YbGa in No. 221 by DFT-r2SCAN → volume 23 Å³/atom [expt.: YbGa (P4/mmm): volume = 22.97 Å³/atom (diffraction)]
NaLiReBr6 in No. 163 by DFT-HSE06 → computed band gap 2.7 eV
Ag5AsSe4 in No. 1, positive charge carriers (holes) by r2SCAN with spin–orbit coupling (remark: The undoped crystal's own electrons and holes change the coefficient by 10 μV/K or more up to 10¹⁸ per cm³ at 900 K, and the second set's often at heavier doping and lower temperature too. Those values hang on the gap, and on giving electrons and holes the same relaxation time. r2SCAN usually makes a gap too narrow. HSE06 gives these bands a gap of 1.52 eV) → highest power factor over relaxation time (300 K) 7.1 ×10¹⁰ W/(m K² s), highest power factor over relaxation time (600 K) 14 ×10¹⁰ W/(m K² s), highest power factor over relaxation time (900 K) 18 ×10¹⁰ W/(m K² s)
ilmenite magnesium metastannate, Mg_i center, at the allowed chemical potentials that minimize its formation energy by r2SCAN with HSE06 band edges (remark: further charges may be stable) → formation energy with Fermi level at valence band top (charge +2) -3.73 eV